First-principles data

Compound	Symmetry	Case	Functional	Remark	Result	experiment
monoclinic Cu2NiMg8	C2/m, no. 12	-	r2SCAN	-	main component V_zz of the EFG tensor at Cu 1.31 ×10²¹ V/m²; Cu quadrupolar asymmetry parameter η_Q 1; abs(C_Q) for Cu 6.95 MHz; maximum copper nuclear quadrupole resonance (NQR) frequency 4.01 MHz	-
SrCaZn	I4mm	-	r2SCAN	-	E_f -0.14 eV/atom	-
tetragonal GaCo2V2Sb	I-42d, no. 122	-	r2SCAN with spin–orbit coupling	-	valence-band spin splitting 0.00 meV; conduction-band spin splitting Δ_c 0.00 meV	-
orthorhombic Sr3GeO(010) grown on monoclinic TaON(100)	-	-	r2SCAN+rVV10	-	ideal work of separation (W_sep) 1.92 J/m2; shortest interatomic distance across the interface 1.97 Å; interface dipole potential step ΔV -2.73 eV	-
zincblende beryllium selenide	F-43m, no. 216	-2.4% biaxial strain in the (111) plane	HSE06	without LO-TO splitting	highest Γ-point phonon frequency 548 cm⁻¹	BeSe (F-43m): highest zone-centre phonon 501 cm⁻¹ (film, Raman scattering)
cubic Ni12Co17	I-43m, no. 217	-	r2SCAN	-	minimum anti-site pair energy -0.20 eV	-
AlTiS3	I41/amd	-	r2SCAN+U+rVV10	-	calculated min. direct gap 0.93 eV	-
Ag2GaBS4	I-4	S on B's site	HSE06	further charges may be stable	transition level ε(+/0) measured from the VBM 0.50 eV; donor ionization energy (+/0) 2.32 eV; acceptor ionization energy (0/-) 1.03 eV; transition level ε(0/-) measured down from the CBM 1.79 eV; transition level ε(-/3-) measured from the VBM 2.06 eV; transition level ε(-/3-) measured down from the CBM 0.76 eV	-
orthorhombic In3Mg13	Amm2, no. 38	-	r2SCAN	-	resistivity–mean free path product along the worst axis 16.3 ×10⁻¹⁶ Ω m²	-
trigonal LaLiCs2I6	P-3m1, no. 164	-	r2SCAN+rVV10	-	electron DOS effective mass 1.5 m0; N_c at room temperature 4.4e+19 per cm³; energy separation to the next conduction band 0.04 eV; valence-band hole effective mass 1.2 m0; hole DOS effective mass 1.2 m0; effective DOS N_v (T = 300 K) 3.1e+19 per cm³	-
tetragonal MnZr2Ge2	P4/mbm, no. 127	-	r2SCAN	-	E_f -0.70 eV/atom	-
KLiAgSbS4	I-4	-	an optimally tuned hybrid (PBE-based, with a spin-orbit correction)	-	calculated smallest vertical gap minus fundamental gap at the optimally tuned hybrid level 0.11 eV	-
monoclinic disodium tetrahydrogen orthotellurate (Na2H4TeO6)	C2/c, no. 15	-	r2SCAN+rVV10	-	electron effective mass parallel to the layers 0.55 m0; electron DOS effective mass 0.53 m0; N_c at room temperature 9.8e+18 per cm³; energy separation to the next conduction band 1.39 eV; valence-band hole effective mass 28 m0; intralayer hole effective mass 32 m0	-
tetragonal SnYLa2	P4/mmm, no. 123	-	r2SCAN	-	elastic stiffness C11 75.8 GPa; elastic stiffness C12 23.5 GPa; elastic stiffness C13 36.0 GPa; elastic stiffness C33 78.6 GPa; elastic stiffness C44 39.4 GPa; elastic stiffness C66 24.6 GPa	-
orthorhombic Al2AgMgSr	Imm2, no. 44	on the lattice of SrMgInAl2	HISS	-	density of states N(E) averaged over approximately E_F ± 0.2 eV 0.413 states/eV per atom	-
orthorhombic SnRb2As2	Ibam, no. 72	at 300 K	r2SCAN+rVV10	-	median heat-carrier speed in the least thermally conductive direction 0.98 km s⁻¹; median lifetime of the phonons responsible for heat conduction along the hardest heat-flow direction 5.7 ps	-